First-principles data

DD-RSH-CAM run on CuAlSnSe4 (space group I-4) finished: theoretical Eg^dir = 2.143 eV
HSE06+D3(BJ) run on Ge6H16O4P2 (space group P-1, triclinic) finished: theoretical Eg^dir = 4.239 eV, directionally averaged hole effective mass (harmonic mean) = 1.422 mₑ
HSE06+D3(BJ) run on HfSn2S4Se2 (space group Cm, monoclinic) finished: theoretical Eg^dir = 1.617 eV
HSE06+D3 run on CuP2BiSe6 (space group R-3, rhombohedral), isolated sheet, 2 layers finished: theoretical Eg^dir = 2.537 eV; vs observed: bulk CuP2BiSe6 (P-31c): band gap = 1.2 eV (powder, 295 K, diffuse reflectance)
HISS+SOC run on ordered WS1.25Se0.75 (space group P3m1, trigonal), at 1.5 GPa finished: theoretical Eg^dir = 0.765 eV
HSE06 run on AgIn2PSe2 (space group I-4m2, tetragonal), +1% biaxial strain in the (001) plane, other dimensions held finished: theoretical Eg^dir = 0.801 eV, energy difference ΔE with respect to the unstrained lattice = 1.978 meV per atom, average of the two in-plane principal stresses (tension taken as positive) = 1.133 GPa
GW (G0W0@HSE06) run on CdPb4S5 (space group I4/mmm, tetragonal), +2% uniaxial strain along [100] finished: theoretical Eg^dir = 1.401 eV
SG4 run on orthorhombic YInO3, +1.5% shear strain between [001] and [010] finished: theoretical Eg^dir = 2.732 eV
AM05 run on GaB4P4Sb (space group I-4) finished: theoretical Eg^dir = 1.645 eV
LC-ωPBE run on AgGa3As2Te2 (space group P-4m2, tetragonal) finished: theoretical Eg^dir = 5.375 eV
r2SCAN run on ZnSiS3 (space group R-3, rhombohedral) finished: theoretical Eg^dir = 2.356 eV
HSE06 run on Li3N (space group P6/mmm), -1% biaxial strain in the (0001) plane finished: theoretical Eg^dir = 2.248 eV
PBEsol run on NaLuO2 (space group P63/mmc, hexagonal), +2% uniaxial strain along [1-100], other dimensions held finished: theoretical Eg^dir = 3.255 eV
DD-r2SCANH run on YIn3GaN5 (space group R3m), on the lattice of ScIn3GaN5 finished: theoretical Eg^dir = 1.613 eV
HISS+SOC run on SnTe (space group Pnma, orthorhombic), at 1 GPa finished: theoretical Eg^dir = 0.829 eV; vs observed: SnTe (Fm-3m) at ambient pressure: band gap = 0.3 eV (0 K)
HSE06 run on MgSn2S2Se (space group Immm, orthorhombic), on the lattice of MgPb2S2Se finished: theoretical Eg^dir = 1.267 eV